Formula & Space group & Case & Method & Result & measured \\
\hline
WSe2 & - & two-dimensional (2D) nanosheet, double layer, interlayer rotation 180°, Se at the W top site & rev-vdW-DF2 & bilayer binding energy 0.344 J/m2 & - \\
Bi4Cl3F & Cm & - & r²SCAN+D4 & computed energy gap 0.7 eV & - \\
wurtzite GaP & P6_3mc & - & PBEsol & theoretical density 4.163 g/cm^3; avg. NN distance rNN 2.351 Å; unit-cell parameter a 3.832 Å; cell length c 6.317 Å; average of the 4 shortest interatomic distances from the Ga site 2.354 Å & GaP (P63mc): a = 3.842, c = 6.335 Å (nanostructure, synchrotron X-ray diffraction); GaP (cubic, F-43m): density = 4.138 g/cm³ (300 K) \\
BiPbO4 & P312 & - & r2SCAN & net magnetization 0.0 μ_B/atom & - \\
ordered AlSb0.5As0.5 & P-4m2 & - & PBE & elastic Debye temperature θD 325.0 K & - \\
NaHF2 & R-3m & - & LDA & lowest optical-branch frequency at the BZ center (negative for an imaginary mode) 169.5 1/cm & - \\
In2Na & P6_3/mmc & - & PBEsol & average DOS within approximately ±0.2 eV of the Fermi level 0.324 states/eV per atom; G_VRH 11.69 GPa; Hill Young's modulus EH 30.80 GPa; C11 64.12 GPa; C12 22.74 GPa; C13 21.67 GPa & - \\
Y3Br4 & P21/m & - & r²SCAN+rVV10 & heat of formation -1.7 eV per atom & - \\
VCoAs & Pnma & double counting: fixed, kelvin: 600 & PBEsol+DMFT at 600 K with a fixed double counting, paramagnetic & DMFT gap in the paramagnetic phase 0.0 eV; DMFT mass enhancement 1/Z 1.9; γ_DMFT per f.u. 18.6 mJ/(mol K²); largest screened local moment along one axis from paramagnetic DMFT 0.9 Bohr magnetons; maximum DMFT instantaneous local moment √⟨m_z²⟩ 2.09 Bohr magnetons & - \\
LaOs2Ge2 & I4/mmm & - & r2SCAN & net magnetization 0.0 μ_B/atom & - \\
Te2Se & C2 & - & r²SCAN+rVV10 & theoretical density 5.91 g/cm^3; decomposition energy (negative if stable) -11 meV atom⁻¹; cohesive energy of the solid 2.57 eV per atom & - \\
NbO2Cl & Ama2 & - & HSE06 & computed energy gap 3.6 eV & - \\